formula; space group; theory; remark; result; experiment
Pa2N3Cl; C2/m; r2SCAN+rVV10; -; "calculated minimum direct band gap 2.29 eV; calculated E_g (with SOC) 2.13 eV"; -
tetragonal TlAcNb2O7; #123; r2SCAN; -; "calculated minimum direct band gap 2.30 eV; calculated E_g (with SOC) 1.96 eV"; -
hexagonal NaCuSe; #194; r2SCAN; -; calculated minimum direct band gap 0.47 eV; -
Ho(SO4)(OH); P21/c; HSE06; 4f levels left out; calculated minimum direct band gap 7.69 eV; -
monoclinic BaSr5O6; #12; HSE06; -; calculated minimum direct band gap 4.44 eV; -
Y3Sc2Al3O12 garnet; -; HSE06; -; calculated minimum direct band gap 6.13 eV; band gap = 6.0 eV (garnet, 298 K)
Mg4Sb2O9; P-3c1; HSE06; -; calculated minimum direct band gap 4.85 eV; -
rhombohedral Mg4VO5; #166; HSE06; -; "calculated minimum direct band gap 3.37 eV; ρ 4.03 g/cm^3; decomposition energy ΔE_d (compound minus competing phases) -3 meV/atom"; -
tetragonal K2Li2TiS4; #132; HSE06; -; "calculated minimum direct band gap 3.25 eV; calculated E_g (with SOC) 3.25 eV"; -
trigonal BiB2O4(OH); #144; HSE06; -; "calculated minimum direct band gap 5.37 eV; calculated E_g (with SOC) 4.30 eV; calculated spin-orbit-corrected direct band-gap energy 4.45 eV"; band gap = 4.28 eV (powder, 295 K, UV-Vis diffuse reflectance)
orthorhombic ordered Mg0.25Zn0.75O; #31; HSE06; -; calculated minimum direct band gap 3.21 eV; Mg0.25Zn0.75O (alloy, P63mc): band gap = 3.83 eV (film, optical absorption)
monoclinic Bi2CuRuO6; #14; HSE06; -; calculated minimum direct band gap 1.66 eV; -